{"formula": "Fe4 Pd2 Pt3", "sg": "C2/m, no. 12", "xc": "r²SCAN", "mass density [g/cm3]": 13.4}
{"formula": "C6H10N2S2", "sg": "C2/c", "xc": "r2SCAN+rVV10", "mean atomic volume [A^3/atom]": 9.6, "expt.": "volume 10.29 Å³/atom (293 K, diffraction)"}
{"formula": "Ca1 Co1 F6 Pb1", "sg": "P-31c, no. 163", "xc": "r2SCAN+U", "magnetic moment [μB per atom]": 0.00}
{"formula": "Rb2Ba3I8", "sg": "C2/m", "xc": "an estimate of Ce³⁺'s light (r2SCAN+U ΔSCF and a learned potential's force constants)", "estimated ΔE_Stokes(Ce³⁺) [eV]": 0.13, "predicted full width at half maximum of each of the two Ce³⁺ emission sub-bands at 300 K [meV]": 138}
{"formula": "alpha-Al2O3", "case": "substitutional carbon on the aluminum site adjacent to substitutional silicon on the aluminum site", "xc": "r²SCAN", "remark": "C_Al–Si_Al(-2) has rearranged away from the named sites; the host may rearrange around C_Al–Si_Al(-2); the host may rearrange around C_Al(-3)", "binding energy of the complex for (C_Al-Si_Al) (q = -2) from C_Al (q = -3) + Si_Al (q = +1) (positive if bound) [eV]": 1.94}
{"formula": "In2 Sc1 Zr1", "sg": "P4/mmm, no. 123", "xc": "r²SCAN", "average Bader charge of Sc [e]": 1.23, "average Bader charge of Zr [e]": 0.88, "average Bader charge of In [e]": -1.05}
{"formula": "Bi1 Cr1 O6 Sb1", "sg": "P4_2nm, no. 102", "xc": "r2SCAN+U", "phonon band centre [cm^-1]": 350, "Debye temperature θD from the average phonon frequency [K]": 671, "maximum phonon gap width Δω_max [cm^-1]": 16, "zero-point vibrational energy [meV per atom]": 65.1, "cv at 298 K [kJ/(kg K)]": 0.362}
{"formula": "Tb3Al2", "sg": "P42/mnm", "xc": "r²SCAN", "shear modulus [GPa]": 38.0, "modulus of elasticity [GPa]": 94.5, "Poisson's coefficient ν": 0.24, "mass density [g/cm3]": 6.77, "bulk modulus (K) [GPa]": 61.2, "elastic anisotropy (universal index)": 0.12, "expt.": "Tb3Al2 (phase not stated): density 6.833 g/cm³ (X-ray density)"}